1. Ba2Sr3Ga5Sn [P-6m2]: r2SCAN meta-GGA mean atomic volume 28.9 A^3/atom
2. BeAl7Ta16O48 [Amm2]: r2SCAN meta-GGA mean atomic volume 10.7 A^3/atom
3. Ba4Nb2O9 [P63/m]: r2SCAN meta-GGA mean atomic volume 17.7 A^3/atom
4. Li3Rh2PaS6 [C2/m]: r2SCAN meta-GGA mean atomic volume 17.1 A^3/atom
5. C4Cl4S3 [P-1]: HSE06+D3 mean atomic volume 22.6 A^3/atom; vs experiment: volume 21.18 Å³/atom (180 K, diffraction)
6. Ag3MnF7 [Cm]: r2SCAN+U mean atomic volume 13.8 A^3/atom
7. Hf2Mn3Si4 [P21/c]: r2SCAN meta-GGA mean atomic volume 14.4 A^3/atom
8. CoNiAl6 [R3m]: EAM (force field) mean atomic volume 15.3 A^3/atom
9. huntite-type thulium aluminium borate: r2SCAN meta-GGA mean atomic volume 8.9 A^3/atom; vs experiment: volume 8.96 Å³/atom (293 K, diffraction)
10. MnRuCoAl [F-43m]: r2SCAN meta-GGA mean atomic volume 12.3 A^3/atom
11. Cd4BeSe5 [I-4]: HSEsol mean atomic volume 25.2 A^3/atom
12. ScTiN [P3m1]: PET-OMAD-S (machine-learned potential) mean atomic volume 13.7 A^3/atom